Computed values

crystal & space group & case & functional & result & lab value \\
\hline
SnSi3 & P3m1 & - & PET-OMAD-S (machine-learned potential) & wavenumber of the lowest-lying optical phonon at the Brillouin zone centre (negative if imaginary) 62.46 cm⁻¹; directionally averaged linear coefficient of thermal expansion (CTE) at 300 K 2.829 ppm/°C; linear thermal expansivity normal to the c-axis at 300 K 5.604 ppm/°C; α_c at 300 K -2.720 ppm/°C; average Grüneisen parameter at 300 K 0.388; heat capacity C_p at 300 K 85.88 J/(mol K) & - \\
NaCl-type barium monoselenide (BaSe) & - & - & a learned potential, quasi-harmonic to first order, at constant pressure, on a structure that the potential relaxed and DFT didn't & constant-pressure heat capacity at 300 K from a machine-learning potential 49.6 J/(mol K) & - \\
TaH & P4/nmm & element: H & PET-OMat, harmonic (on a structure that the potential relaxed and DFT didn't) & MLIP ratio of the top to the bottom of the first phonon gap (1 if gapless) 4.87; zero-point energy from a machine-learned potential 122.3 meV per atom; vibrational entropy at 298 K from a machine-learning potential 40.0 J/(mol K); harmonic phonon heat capacity at 298 K calculated with a machine-learned potential 26.8 J/(mol K); average vibrational frequency of H from a machine-learning potential 1186 cm⁻¹; single-axis rms vibrational amplitude of hydrogen at 298 K with a machine learning interatomic potential 0.133 angstrom & - \\
ScAu2 & I4/mmm & - & DFT (PBEsol) & entropy at 298.15 K 121.41 J/(mol K) & - \\
caesium uranate (Cs2UO4) & I4/mmm & - & r²SCAN, harmonic & r2SCAN first phonon gap ω_top/ω_bottom (no gap = 1) 1.1; vibrational zero-point energy at the r²SCAN level 43.5 meV per atom; DFT (r2SCAN) vibrational entropy at T = 298 K 222.6 J/(mol K); harmonic vibrational heat capacity at 298 K calculated with r2SCAN 151.9 J/(mol K) & standard entropy = 219.7 J/(mol K) (298.15 K, low-temperature calorimetry), heat capacity = 152.7 J/(mol K) (298.15 K, calorimetry) \\
CsK3Cl4 & Pm-3m & - & DFT (PBEsol) & average electronic part of the relative permittivity 2.407; directionally averaged linear coefficient of thermal expansion (CTE) at 300 K 40.92 ppm/°C; average Grüneisen parameter at 300 K 1.753; heat capacity C_p at 300 K 208.16 J/(mol K); entropy at 298.15 K 371.60 J/(mol K); zero-frequency electronic refractive index (directional average) 1.552 & - \\
MgIrGe & Pnma & element: Ge & r²SCAN, harmonic & r2SCAN first phonon gap ω_top/ω_bottom (no gap = 1) 1; vibrational zero-point energy at the r²SCAN level 32.9 meV per atom; DFT (r2SCAN) vibrational entropy at T = 298 K 98.1 J/(mol K); r2SCAN Ge-projected mean phonon frequency ⟨ω⟩ 200 cm⁻¹; r²SCAN average force constant of germanium 193 N/m; r2SCAN rms vibrational amplitude of Ge per Cartesian direction at 0 K 0.0385 angstrom & - \\
ThPt4Ge12 & Im-3 & - & PBEsol, quasi-harmonic to first order, at constant pressure, with the electrons' part, if any & heat capacity at constant pressure at 300 K by PBEsol 415 J/(mol K) & - \\
RuO2 & P42/mnm & - & DFT (PBEsol) & directionally averaged linear coefficient of thermal expansion (CTE) at 300 K 3.873 ppm/°C; average Grüneisen parameter at 300 K 1.097; heat capacity C_p at 300 K 55.11 J/(mol K); entropy at 298.15 K 45.06 J/(mol K) & linear thermal expansion coefficient = 3.6 10⁻⁶/K (polycrystal, 293 K), heat capacity = 56.52 J/(mol K) (298 K) \\
Mg2AgAuSb2 & P-4m2 & - & PET-OMAD-S (machine-learned potential) & directionally averaged linear coefficient of thermal expansion (CTE) at 300 K 18.21 ppm/°C; average Grüneisen parameter at 300 K 2.028; heat capacity C_p at 300 K 148.86 J/(mol K); entropy at 298.15 K 243.06 J/(mol K) & - \\
CuAl2Cl7 & C2 & - & PET-MAD, harmonic (on a structure that the potential relaxed and DFT didn't) & MLIP ratio of the top to the bottom of the first phonon gap (1 if gapless) 1.31; zero-point energy from a machine-learned potential 37.7 meV per atom; vibrational entropy at 298 K from a machine-learning potential 352 J/(mol K); harmonic phonon heat capacity at 298 K calculated with a machine-learned potential 223 J/(mol K) & - \\
CsPH2 & P2_1/m & - & a learned potential, harmonic, on a structure that the potential relaxed and DFT didn't & MLIP ratio of the top to the bottom of the first phonon gap (1 if gapless) 1.14; zero-point energy from a machine-learned potential 109.1 meV per atom; vibrational entropy at 298 K from a machine-learning potential 129.2 J/(mol K) & - \\
cadmium tetraphosphide (CdP4) & P2_1/c & - & r²SCAN, harmonic & DFT (r2SCAN) vibrational entropy at T = 298 K 140.0 J/(mol K); r2SCAN minimum phonon frequency ω_min over cell-doubling modes (< 0 if imaginary) 30 cm⁻¹; max. phonon frequency at q = 0 (r2SCAN, without NAC) 479 cm⁻¹; r²SCAN mean phonon frequency 253 cm⁻¹; vibrational zero-point energy at the r²SCAN level 47.0 meV per atom; r2SCAN most negative phonon frequency (0 if no imaginary modes) 0 cm⁻¹ & - \\
CsBaBi & P4/nmm & element: Cs & r²SCAN+rVV10, harmonic & r2SCAN first phonon gap ω_top/ω_bottom (no gap = 1) 1; vibrational zero-point energy at the r²SCAN level 10.5 meV per atom; DFT (r2SCAN) vibrational entropy at T = 298 K 183.3 J/(mol K); harmonic vibrational heat capacity at 298 K calculated with r2SCAN 74.4 J/(mol K); r2SCAN Cs-projected mean phonon frequency ⟨ω⟩ 38 cm⁻¹; r2SCAN+vdW rms vibrational amplitude of Cs per Cartesian direction at 298 K 0.260 angstrom & - \\
zinc monoselenide (ZnSe) & - & - & DFT (PBEsol) & directionally averaged linear coefficient of thermal expansion (CTE) at 300 K 7.505 ppm/°C; average Grüneisen parameter at 300 K 0.838; heat capacity C_p at 300 K 47.56 J/(mol K); entropy at 298.15 K 72.38 J/(mol K) & linear thermal expansion coefficient = 7.6 10⁻⁶/K (300 K), Grüneisen parameter = 0 (zincblende, low-temperature limit, from thermal expansion), heat capacity = 49 J/(mol K) (300 K), standard entropy = 68.1 J/(mol K) (α, 298.15 K, Knudsen effusion) \\
ZrCu2In & Fm-3m & - & DFT (PBEsol) & wavenumber of the lowest-lying optical phonon at the Brillouin zone centre (negative if imaginary) 135.3 cm⁻¹; directionally averaged linear coefficient of thermal expansion (CTE) at 300 K 12.20 ppm/°C; average Grüneisen parameter at 300 K 1.932; heat capacity C_p at 300 K 98.76 J/(mol K); entropy at 298.15 K 149.56 J/(mol K) & - \\
β-strontium dibromide (SrBr2) & - & - & DFT (PBEsol) & wavenumber of the lowest-lying optical phonon at the Brillouin zone centre (negative if imaginary) 107.6 cm⁻¹; directionally averaged linear coefficient of thermal expansion (CTE) at 300 K 24.75 ppm/°C; average Grüneisen parameter at 300 K 1.888; heat capacity C_p at 300 K 76.56 J/(mol K); entropy at 298.15 K 140.34 J/(mol K) & SrBr2 (P4/n): heat capacity = 75.3 J/(mol K) (298 K), standard entropy = 135.1 J/(mol K) (298 K) \\
LaZnSn & P6_3/mmc & - & a learned potential, harmonic, on a structure that the potential relaxed and DFT didn't & MLIP ratio of the top to the bottom of the first phonon gap (1 if gapless) 1.2; zero-point energy from a machine-learned potential 21.7 meV per atom; vibrational entropy at 298 K from a machine-learning potential 128.4 J/(mol K) & - \\
LaRe4Ge2 & Cmmm & element: Ge & r²SCAN, harmonic & r2SCAN first phonon gap ω_top/ω_bottom (no gap = 1) 1; vibrational zero-point energy at the r²SCAN level 29.7 meV per atom; DFT (r2SCAN) vibrational entropy at T = 298 K 236.6 J/(mol K); r2SCAN Ge-projected mean phonon frequency ⟨ω⟩ 192 cm⁻¹; r²SCAN average force constant of germanium 166 N/m; r2SCAN rms vibrational amplitude of Ge per Cartesian direction at 0 K 0.0363 angstrom & - \\
CaMg2Bi2 & P-3m1 & at 4 GPa & DFT (PBEsol) & wavenumber of the lowest-lying optical phonon at the Brillouin zone centre (negative if imaginary) 64.49 cm⁻¹; directionally averaged linear coefficient of thermal expansion (CTE) at 300 K 10.82 ppm/°C; linear thermal expansivity normal to the c-axis at 300 K 9.319 ppm/°C; α_c at 300 K 13.83 ppm/°C; average Grüneisen parameter at 300 K 1.214; heat capacity C_p at 300 K 119.40 J/(mol K) & - \\
Ni3In & Pm-3m & double counting: fixed, kelvin: 600 & PBEsol+DMFT at 600 K with a fixed double counting, paramagnetic & band gap of the paramagnetic state from DMFT 0.0 eV; ratio of the DMFT effective mass to the band mass 1.8; Sommerfeld coefficient γ per formula unit from DMFT 24.8 mJ/(mol K²); max. long-lived local moment m_z (DMFT, PM phase) 0.2 μB; largest single-axis instantaneous local moment from dynamical mean-field theory 1.00 μB & Ni3In (P63/mmc): band gap = 0 eV (a metal, no gap), Sommerfeld coefficient = 51.6 mJ/(mol K²) (with the phonons' share taken from Ni₃Sn, at a low temperature, from the heat capacity, on a sintered polycrystal) \\
LiYSe2 & R-3m & - & PET-OMAD-S (machine-learned potential) & wavenumber of the lowest-lying optical phonon at the Brillouin zone centre (negative if imaginary) 127.7 cm⁻¹; directionally averaged linear coefficient of thermal expansion (CTE) at 300 K 30.21 ppm/°C; linear thermal expansivity normal to the c-axis at 300 K 26.98 ppm/°C; α_c at 300 K 36.67 ppm/°C; average Grüneisen parameter at 300 K 2.173; heat capacity C_p at 300 K 100.72 J/(mol K) & - \\
TiAu2Al & Fm-3m & - & DFT (PBEsol) & wavenumber of the lowest-lying optical phonon at the Brillouin zone centre (negative if imaginary) 82.36 cm⁻¹; directionally averaged linear coefficient of thermal expansion (CTE) at 300 K 13.58 ppm/°C; average Grüneisen parameter at 300 K 2.591; heat capacity C_p at 300 K 99.60 J/(mol K); entropy at 298.15 K 174.36 J/(mol K) & - \\
tricalcium tungstate (Ca3WO6) & R-3 & - & PBEsol, quasi-harmonic to first order, at constant pressure & heat capacity at constant pressure at 300 K by PBEsol 198 J/(mol K) & - \\